Computed values

Within r2SCAN+rVV10, Ag₂SnTe₂Se [Cmc2₁, No. 36] is found to have a bulk over shear modulus of 3.92, a longitudinal sound speed of 3.19 km/s, a transverse sound speed of 1.39 km/s, a mean sound speed of 1.57 km/s, a Debye temperature of 149 K and a minimum lattice thermal conductivity of 0.34 W/(m K).
Sm₂TiO₅ [Pnma, No. 62] was studied in DFT-r2SCAN (remark: 4f levels left out), where its energy above hull equals 0.0 meV/atom and its density equals 6.25 g/cm³.
Within DFT-r2SCAN, GdGa3(BO3)4 [R32] is found to have a lowest optical vibration at Γ of 33 cm⁻¹.
Within DFT-r2SCAN, a vacancy–As defect pair (V_O–As_Si) in alpha-quartz SiO₂ (remark: the host may rearrange around As_Si–v_O(+1)) is found to have a transition level above valence band (+1/0) of 4.02 eV.
6H-SiC (0001) covered by V₂AlC was studied in DFT-r2SCAN, where its interface energy equals 0.14 J/m².
Within DFT-r2SCAN, KIO₃ [R3, No. 146] (remark: signs depend on the cell's orientation) is found to have a second-harmonic coefficient (d33) of -7.36 pm/V, a second-harmonic coefficient (d31) of -6.94 pm/V, a second-harmonic coefficient (d22) of -4.14 pm/V and a second-harmonic coefficient (d11) of 0.04 pm/V.
Within DFT-r2SCAN, Pd₄In₃ [R3̄, No. 148] is found to have a volume of 17 Å³ per atom.
c-BN (+2.4% uniaxial strain along [001]) was studied in DFT-PBEsol, where its calculated smallest direct gap equals 8.587 eV. Experimentally, BN (hexagonal (layered), P63/mmc) has a smallest direct gap of 6.42 eV (film, 300 K, photocurrent excitation spectroscopy).